First-principles data

Compound & Space group & Case & Functional & Remark & Result & measured \\
\hline
PbZnSeTe & P3m1 & ultrathin sheet, 1-layer & HSE06+D3 & - & cleavage energy E$_{cl}$ 0.29 J/m^2 & - \\
YBi & P63/mmc & - & HSE & - & theoretical electronic band gap E$_{g}$ with SOC included 0.00 eV & YBi (Fm-3m): band gap = 0 eV (metallic, no gap) \\
CdI2-type TiTe$_{2}$ & - & isolated Si solute atom & r²SCAN+rVV10 & it replaces Ti; with a chemical potential of -2.49 eV for the replaced atom & solution energy relative to the elemental solute 0.45 eV & - \\
Sc$_{2}$TaRh$_{9}$ & P4/mmm & - & r²SCAN & - & volume 14.7 Å³/atom & - \\
Y$_{4}$GeBi$_{2}$Te & P2/m & I dopant on a Te site, site fraction 1/4 & GGA-PBEsol & - & substitution energy 0.61 eV & - \\
ErIr3B2 & P6/mmm & - & r²SCAN & - & temperature coefficient of resistance (TCR) at 300 K 0.35 % per K; ρ(77 K) 11 μΩ-cm; 300 K resistivity of a 8 nm line along the most conductive of the three axes 36 μΩ-cm; current-weighted electron mean free path at 300 K 4.1 nm; Drude lifetime τ$_{D}$ at T = 300 K 4.8 fs; electronic part of the thermal conductivity at 300 K derived from the electrical resistivity via the W–F law 14 W/(m·K) & - \\
CoSi$_{2}$/H-terminated diamond(111) interface & - & - & r²SCAN with HSE06 band edges & this method failed its lab check & Schottky barrier to the conduction band 4.80 eV; Schottky barrier to the valence band 0.50 eV & - \\
NaAsTeO$_{5}$ & P$\bar{1}$ & - & r²SCAN shifted to the HSE06 gap & - & n at 589 nm along the indicatrix axis 27° from the crystallographic c axis 1.81; index of refraction at 46° to the a-axis for a wavelength of 589 nm 1.96; refractive index for 589 nm light polarised at an angle of 21° to the b-axis 1.98 & - \\
Ga$_{2}$GeTe$_{4}$ & I$\bar{4}$2m & - & r²SCAN+rVV10 & - & Drude plasma frequency 0.63 eV; √⟨v_F²⟩ 2.45 ×10⁵ m/s; ρ$_{0}$ × λ 336 ×10⁻¹⁶ Ω m²; ħω_p,min 0.62 eV; max. plasma freq. 0.65 eV; resistivity × MFP along the best axis 316 ×10⁻¹⁶ Ω m² & - \\
Cs$_{2}$CaCuBr$_{5}$ & Cmc2$_{1}$ & - & r²SCAN+rVV10 & - & average partial charge on cesium by Bader partitioning 0.84 e; average partial charge on calcium by Bader partitioning 1.56 e; average partial charge on copper by Bader partitioning 0.51 e; average partial charge on bromine by Bader partitioning -0.75 e & - \\
Bi$_{5}$CuS$_{8}$ & C2 & - & HSE06 + SOC & - & undoped σ/τ along the least conducting axis at 300 K 0.00096 ×10¹⁸ per Ω m s; undoped σ/τ along the least conducting axis at 600 K 0.045 ×10¹⁸ per Ω m s; undoped σ/τ along the least conducting axis at 900 K 0.17 ×10¹⁸ per Ω m s & - \\
Ru(10$\bar{1}$1) [P6$_{3}$/mmc]/Ca$_{3}$BiN(110) [Pm$\bar{3}$m] & - & - & r²SCAN+rVV10 & - & shortest interatomic distance across the interface 2.68 Å & - \\